First-principles data

With r2SCAN, we obtain for tetragonal strontium palladium gallium silicide Sr2Pd4GaSi3 (P-4m2, No. 115) a zz component of the Sr electric-field-gradient tensor in its principal axis system of 1.70 ×10²¹ V/m², a strontium electric field gradient (EFG) asymmetry parameter of 0.07, a Sr quadrupolar coupling constant C_Q (absolute value) of 12.5 MHz, a maximum strontium nuclear quadrupole resonance (NQR) frequency of 2.09 MHz, a zz component of the Ga electric-field-gradient tensor in its principal axis system of -2.64 ×10²¹ V/m² and a gallium electric field gradient (EFG) asymmetry parameter of 0.00.
With PBEsol+DMFT, we obtain for orthorhombic FeNS (Pmn21, No. 31) a largest long-lived d-shell local moment in the paramagnetic state of 0.691 μ_B, a largest instantaneous d-electron local moment of 1.641 μ_B and an effective mass enhancement of 2.941.
With r2SCAN, we obtain for hexagonal lithium chloride (LiCl) (P63mc, No. 186) a zz component of the Li electric-field-gradient tensor in its principal axis system of 0.006 ×10²¹ V/m², a lithium electric field gradient (EFG) asymmetry parameter of 0.00, a Li quadrupolar coupling constant C_Q (absolute value) of 0.0059 MHz, a maximum lithium nuclear quadrupole resonance (NQR) frequency of 0.0029 MHz, a zz component of the Cl electric-field-gradient tensor in its principal axis system of -0.127 ×10²¹ V/m² and a chlorine electric field gradient (EFG) asymmetry parameter of 0.00.
With a dielectric-dependent hybrid + spin-orbit coupling, we obtain for the Y0.5La0.5ScO3/Bi0.5Y0.5ScO3 heterojunction, (001) orientation, at the in-plane lattice constant of SrTiO3 a VBM of the first layer relative to the second layer of -0.922 eV, a calculated bandgap of the first layer of 6.366 eV and a calculated bandgap of the second layer of 4.160 eV.
Calculations on La2GaAl7 (P4mm) with r2SCAN yield a worst-axis ρ_0λ of 16.4 ×10⁻¹⁶ Ω m².
Calculations on a Ru2P/GaAs(001) Schottky contact with r2SCAN with HSE06 band edges (remark: this method failed its lab check) yield an electron injection barrier of 0.60 eV and a hole injection barrier of 0.63 eV.
With r2SCAN+U, we obtain for rhombohedral B2BaO6V (R-3, No. 148) an E_form of -2.83 eV/atom.
Calculations on tetragonal La3Mg2Zn intermetallic (P4/mmm, No. 123) with r2SCAN yield a volume per atom of 29.7 Å³/atom.
Calculations on hexagonal HfMoS2Te2 (P-6m2, No. 187) with optPBE-vdW yield a DOS within ~0.2 eV of E_F of 0.604 states/eV per atom.
Calculations on the Al0.6In0.4O1.29N0.14/4H-SiC heterojunction with r2SCAN with hybrid band edges (remark: a learned potential made the glass) yield a valence band discontinuity (barrier for holes) of 1.777 eV.
Calculations on Cd2FeIrO6 (P21/c) with r2SCAN+U yield a magnitude of the Fe spin magnetic moment with spin-orbit coupling of 3.93 μ_B and a magnitude of the Ir spin magnetic moment with spin-orbit coupling of 0.64 μ_B.
With LDA, we obtain for a substitutional Hg impurity at the Cd site (Hg_Cd) in triclinic cadmium zinc telluride CdZn3Te4 (P1, No. 1) (1 of 4 replaced) a calculated largest spacing between adjacent energy levels near the Fermi level of 0.646 eV and a calculated energy separation between the highest filled and lowest empty states of 0.646 eV.
Calculations on 2H-tungsten sulfoselenide with HSE06 yield a calculated band gap E_g of 1.46 eV. In the lab, WSeS (P3m1) shows an optical gap of 1.9 eV (film, 1 layer, 0 K, photoluminescence).
With HSE06, we obtain for ZnSnSbP (Cc) a calculated band gap E_g of 0.93 eV.
Calculations on cubic cesium rubidium bismuth telluride Cs2RbBiTe3 (P213, No. 198) (temperature: 300, mass of: Rb, mass: 132.9) with Boltzmann equation in r2SCAN+rVV10, with Rb's mass set to 132.9 yield an orientation-averaged phonon thermal conductivity at 300 K from the Boltzmann transport equation using r²SCAN and a modified mass for one element of 0.15 W/mK, a largest eigenvalue of κ_lat (r2SCAN, phonon BTE, T = 300 K, one element's mass altered) of 0.15 W/mK, a smallest principal component of the lattice thermal conductivity tensor at 300 K from the Boltzmann transport equation with r²SCAN and a modified mass for one element of 0.15 W/mK, a κ_lat anisotropy ratio (max/min) at 300 K from the r2SCAN phonon BTE with mass substitution on a single element of 1.00, a r2SCAN BTE isotope-pure κ_ph at T = 300 K, averaged over directions, with one element assigned a different mass of 0.15 W/mK and an average frequency-normalised phonon broadening at 300 K from Boltzmann transport in r2SCAN with a modified mass for one element of 6.84 %.
With r2SCAN+U, we obtain for triclinic lithium silver uranium bromide Li2AgUBr8 (P-1, No. 2) a VB1–VB2 splitting in the spin channel of the VBM of 0.01 eV.